{"formula": "HfNiRh₄Zn₂", "sg": "P4/mmm", "xc": "DFT-r2SCAN", "remark": "metallic, and in good metals electrons carry most of the heat", "bulk over shear modulus": 2.29, "longitudinal sound speed [km/s]": 5.30, "transverse sound speed [km/s]": 2.78, "mean sound speed [km/s]": 3.11, "Debye temperature [K]": 385, "minimum lattice thermal conductivity [W/(m K)]": 1.0}
{"formula": "Sr₄PbS₅", "sg": "I4/mmm", "xc": "PET-MAD-S 1.6 (machine-learned potential)", "volume [Å³/atom]": 27.5}
{"formula": "Cs3CeAc3S8", "sg": "R-3m", "xc": "r²SCAN+rVV10 shifted to the HSE06 gap", "calculated onset above band gap [eV]": 0.22, "onset of direct absorption at 10 per μm [eV]": 2.89, "direct absorption at 589 nm [per μm]": 0.00, "efficiency of an ideal solar cell 0.5 μm thick by direct absorption [%]": 7.4}
{"formula": "Zn₄TiGe₂SiN₈", "sg": "P2", "xc": "a hybrid's calculation of manganese's light (HSE06 ΔSCF on r²SCAN+U's structure, scaled to measurement)", "energy of Mn²⁺'s emission [eV]": 1.8}
{"formula": "Cu₆SnWSe₈", "sg": "F4̄3m", "case": "antisite Sn on the Cu sublattice (Sn_{Cu})", "xc": "DFT-HSE06", "remark": "further charges may be stable", "transition level above valence band (+1/0) [eV]": 1.03, "transition level below conduction band (+1/0) [eV]": 0.02}
{"formula": "BaRe₂O₈·H₂O", "sg": "P1̄", "xc": "DFT-r2SCAN", "mean electron mass [m_e]": 19.00}
{"formula": "SrIn₂O₄ (strontium indate)", "sg": "P2₁/c", "xc": "Boltzmann equation in r²SCAN", "share of the lattice thermal conductivity that is tunnelling between modes at 300 K by the Boltzmann equation in r2SCAN [%]": 58.00, "mean width of the phonons, as a share of their frequency, at 300 K by the Boltzmann equation in r2SCAN [%]": 5.95}
{"formula": "La₂Pd₄GaSn", "sg": "P3̄m1", "xc": "DFT-r2SCAN", "mean Bader basin volume (La) [Å³]": 21.7, "mean Bader basin volume (Pd) [Å³]": 21.6, "mean Bader basin volume (Ga) [Å³]": 18.4, "mean Bader basin volume (Sn) [Å³]": 23.0}